Computed values

[r²SCAN] ScMnFe4Si4 (Pmc2_1): largest site-resolved magnetic moment = 3.77 μB, μ_0M_s = 0.00 T, min(E_non-FM) − EFM = -51 meV per magnetic atom
[r²SCAN] Li2CuP2 (P4/mbm): magnetic moment = 0.0 μB/atom
[an optimally tuned hybrid (PBE-based)] LiInGeTe4 (I-4): SR exact-exchange weight from optimal tuning = 31.3 %, Wannier spread Ω of the orbital used for tuning = 3.05 Å²
[GGA-PBEsol] Co2Sb(100) (P4/nmm), 5.6-Å-thick slab: work function Φ = 4.6 eV
[r2SCAN+rVV10] Rb7Br9 (P2/m): formation energy = -1.7 eV per atom
[r²SCAN] Ni2Be12C3 (I4/mmm): average volume per atom = 7 Å³ per atom
[r²SCAN] Os6GaB3 (P-6m2): density = 17.41 g/cc, formation energy with respect to competing phases = 92 meV/atom, cohesive energy = 7.12 eV per atom, density of states at the Fermi level = 0.39 per eV per atom
[GGA-PBEsol] NaCa3Cu2O6 (Cm), wavelength: 800, thickness: 10: minimum principal-axis plasma energy ħω_p,min = 0.18 eV, spectral width of the transparent region above the lowest plasmon frequency = 0.00 eV, reflectivity at 800 nm = 35 %, −ε′/ε″ (800 nm) = 0.00, L* = 53, CIE a* = 3
[HSE] Ba2PtHfO6 (Fm-3m): computed direct gap Eg^dir = 3.54 eV, density = 9.09 g/cc
[r²SCAN] double perovskite Pb2MgTeO6 (R-3): maximum eigenvalue of the hole effective-mass tensor = 1.91 m0, energy separation between the highest and second-highest valence bands at the VBM k-point = 0.54 eV, smallest splitting between the lowest and next conduction bands near the conduction band minimum = 3.62 eV, smallest energy separation to the next band among states near the valence band maximum = 0.22 eV, absolute CBM offset between spin channels = 0.00 eV, energy separation between the VBM and the opposite-spin valence band edge = 0.00 eV
[PET-OMat-S+D3(BJ) (machine-learned potential)] As2Se3 (C2/m), two-dimensional crystal, 1 ML: energy of cleavage = 0.5 J/m2
[r²SCAN] Heusler ScNi2Al, neutral Ni monovacancy (VNi), nickel chemical potential at its upper limit: defect formation energy = 0.7 eV
[HSE06+D3] LiSi2P3 (Imm2): formation energy = -0.4 eV per atom
[GGA-PBEsol] Fe2Co2PtNi (P4mm), +2.4% biaxial strain in the (001) plane: mean density of states in a window of roughly ±0.2 eV centred on EF = 0.760 states/eV per atom, electron spin polarization in an energy window around EF = -57.30 %, largest single-site spin moment (m_max) = 2.789 μB
[HSE] MgGa2GeO6 (R3): computed direct gap Eg^dir = 4.99 eV
[HSE] KCdCl3 (Pnma): computed Eg = 5.1 eV
[r2SCAN+rVV10] RbBaBi (P63/mmc): incompressibility = 23 GPa
[PBEsol+DMFT at 600 K, paramagnetic] CrI2 (C2/m): largest DMFT instantaneous on-site magnetic moment (z component) = 4.14 μB, maximum single-axis long-lived local moment of the paramagnetic phase from DMFT = 4.1 μB, Eg (DMFT, paramagnetic) = 0.9 eV
[r²SCAN] NaZnGa (Imma): magnetic moment = 0.0 μB/atom
[TPSS] ScInN2 (P2/m): CBM effective mass = 0.32 m0
[LDA+U] CoO2, two-dimensional crystal, bilayer, 0° twist, O over deeper-lying O: largest single-site spin moment (m_max) = 1.078 μB
[r2SCAN+rVV10] LiLaI2 (P6_3/mmc): density = 5.55 g/cc, formation energy with respect to competing phases = 69 meV/atom, cohesive energy = 3.45 eV per atom, density of states at the Fermi level = 0.23 per eV per atom
[r²SCAN] cubic K2Sn2O3: density = 4.13 g/cc, formation energy with respect to competing phases = -56 meV/atom, cohesive energy = 3.98 eV per atom [expt.: K2Sn2O3 (rhombohedral, R-3m): density 3.98 g/cm³]
[VASP (PBE, half hole)] H3C–Si–O–Si(NH)–H surface dimer: O 1s XPS peak shift = -0.86 eV, Si 2p core-level shift of the right atom = 1.31 eV
[r2SCAN+rVV10] KCuHfTe2S (Cmcm): density = 6.18 g/cc, cohesive energy = 4.37 eV per atom
[r²SCAN] Ac2ZnO4 (I4/mmm): magnetic moment = 0.0 μB/atom
[GGA-PBEsol] SrCu2Ga (R-3m), wavelength: 555, thickness: 10: reflectance difference between polarizations at 555 nm = 31 points
[r²SCAN] LuWRe2 (Pm-3m), no spin: density = 18.04 g/cc, cohesive energy = 6.80 eV per atom, density of states at the Fermi level = 0.67 per eV per atom
[PET-OMAD-S (machine-learned potential)] rhombohedral GeTe, under an applied pressure of 3 GPa: incompressibility = 54 GPa [expt.: GeTe (R3m) at ambient pressure: bulk modulus 36.7 GPa (resonant ultrasound spectroscopy at room temperature)]
[r2SCANh] dolomite-type BaTi(BO3)2: formation energy = -3.1 eV per atom
[PBEsol+DMFT at 600 K] Li3MnN2 (Ibam), double counting: following, kelvin: 600: smaller of the magnetic-ion shares of the valence and conduction band edge states in DMFT, taken as 0 when no gap exists or a wide band sets it = 0.0 %
[GGA-PBEsol] KNa3H4 (Pm-3m): computed Eg = 2.8 eV